franklinite (ZnFe2O4): theory against experiment

C44. Calculations give 94.9 GPa with r2SCAN+U, 75.2 GPa with revPBE, 101 GPa with HSE06 hybrid DFT, 90.3 GPa with r2SCAN+D3, 102 GPa with HSE06+D3, 108 GPa with r2SCAN0, 90.3 GPa with r2SCAN meta-GGA, 101 GPa with PBE0, 75 GPa with RPBE, 75.6 GPa with DFT (PBE), 75.7 GPa with PBE+D3, 89.7 GPa with r2SCAN+rVV10, 75.7 GPa with revPBE+D3 and 83.3 GPa with PBE+U. In the lab it is 75.9 GPa (single crystal, 0 K, ultrasound velocity).

C11. Calculations give 279 GPa with r2SCAN0, 255 GPa with r2SCAN+U, 259 GPa with HSE06 hybrid DFT, 222 GPa with PBE+U, 210 GPa with PBE+D3, 261 GPa with PBE0, 249 GPa with r2SCAN meta-GGA, 194 GPa with RPBE, 203 GPa with BEEF-vdW, 206 GPa with revPBE+D3, 251 GPa with r2SCAN+D3, 252 GPa with r2SCAN+rVV10, 195 GPa with BLYP and 206 GPa with DFT (PBE). Measurements give 233.8 GPa (single crystal, 0 K, ultrasound velocity) and 250.5 GPa (ultrasonic phase comparison).

Formation energy. Calculations give -1.653 eV/atom with r2SCAN+D3, -1.705 eV/atom with r2SCAN+U, -1.338 eV/atom with DFT (PBEsol), -1.365 eV/atom with BLYP, -1.752 eV/atom with PBE+U, -1.7 eV/atom with HSE06 hybrid DFT, -1.305 eV/atom with BEEF-vdW, with its ensemble's spread, -1.314 eV/atom with BEEF-vdW, -1.153 eV/atom with RPBE, -1.534 eV/atom with vdW-DF2, -1.15 eV/atom with revPBE, -1.643 eV/atom with r2SCAN meta-GGA, -1.267 eV/atom with PBE+D3 and -1.254 eV/atom with DFT (PBE). In the lab it is -1171.6 kJ/mol, or -1.7347 eV/atom (formation enthalpy, 298 K), -1188.1 kJ/mol, or -1.7591 eV/atom (formation enthalpy, franklinite, 298.15 K) and -1171 kJ/mol, or -1.734 eV/atom (formation enthalpy, cubic).

C12. Calculations give 150 GPa with PBE0, 150 GPa with r2SCAN meta-GGA, 120 GPa with revPBE, 149 GPa with r2SCAN+U, 129 GPa with DFT (PBE), 150 GPa with HSE06 hybrid DFT, 157 GPa with HSE06+D3, 162 GPa with r2SCAN0, 122 GPa with BEEF-vdW, 118 GPa with BLYP, 118 GPa with RPBE, 156 GPa with r2SCAN+rVV10, 132 GPa with revPBE+D3 and 154 GPa with r2SCAN+D3. Measurements give 148.4 GPa (ultrasonic phase comparison).

Transverse speed of sound. Calculations give 3.76 km/s with r2SCAN+U. Experiment gives 3.425 km/s (single crystal, Hill average of ultrasonic elastic constants of Watanabe et al.).

Direct gap. Calculations give 1.74 eV with PBE+U, 2.28 eV with mTASK, on the r2SCAN+U structure, 2.31 eV with r2SCANh, on the r2SCAN+U structure, 0.37 eV with DFT (PBE), 2.06 eV with mBJ, on the r2SCAN+U structure, 0.54 eV with RPBE, 3.85 eV with HISS, on the r2SCAN+U structure, 2.93 eV with HSE06 hybrid DFT, 1.34 eV with r2SCAN+D4, 3.63 eV with PBE0, on the r2SCAN+U structure, 0.42 eV with revPBE+D3, 1.31 eV with r2SCAN meta-GGA, 2.38 eV with GW (G0W0@r2SCAN) and 4.24 eV with r2SCAN0. Measurements give 2.3 eV (smallest direct gap, spinel, optical).

Density. Calculations give 5.32 g/cm³ with HSE06 hybrid DFT, 5.31 g/cm³ with r2SCAN+U, 5.4 g/cm³ with r2SCAN+rVV10, 5.36 g/cm³ with r2SCAN meta-GGA, 5.23 g/cm³ with DFT (PBE) and 5.46 g/cm³ with HSEsol. In the lab it is 5.21 g/cm³ (franklinite), 5.33 g/cm³ (spinel, X-ray density) and 5.32 g/cm³ (franklinite, spinel, specific gravity of mineral).

Highest zone-center phonon (calculated without LO-TO splitting). Calculations give 582 cm⁻¹ with revPBE, 662 cm⁻¹ with r2SCAN+U, 693 cm⁻¹ with DFT (PBEsol), 706 cm⁻¹ with r2SCAN0, 658 cm⁻¹ with r2SCAN+rVV10, 653 cm⁻¹ with LAK, 612 cm⁻¹ with PBE+U, 651 cm⁻¹ with r2SCAN meta-GGA, 590 cm⁻¹ with DFT (PBE), 711 cm⁻¹ with DFT-LDA, 657 cm⁻¹ with r2SCAN+D3, 575 cm⁻¹ with BLYP, 679 cm⁻¹ with HSE06 hybrid DFT and 681 cm⁻¹ with PBE0. Experiment gives 647 cm⁻¹ (spinel, 300 K, Raman spectroscopy).

Curie-Weiss temperature. Calculations give -12 K with r2SCAN+U. In the lab it is 100 K (spinel, approximate value, magnetic susceptibility), -25 K (roughly, the lowest of crystals that differ in disorder, from the magnetic susceptibility) and 120 K (spinel).

Lattice constant a. Calculations give 8.564 Å with revPBE, 8.512 Å with LAK, 8.403 Å with r2SCAN+D3, 8.067 Å with DFT (PBEsol), 8.539 Å with PBE+U, 8.449 Å with r2SCAN+U, 8.59 Å with RPBE, 8.582 Å with BLYP, 8.493 Å with DFT (PBE), 8.423 Å with r2SCAN meta-GGA, 8.645 Å with vdW-DF2, 8.394 Å with r2SCAN0, 8.4 Å with r2SCAN+rVV10 and 8.445 Å with PBE+D3. In the lab it is 8.416 Å (spinel).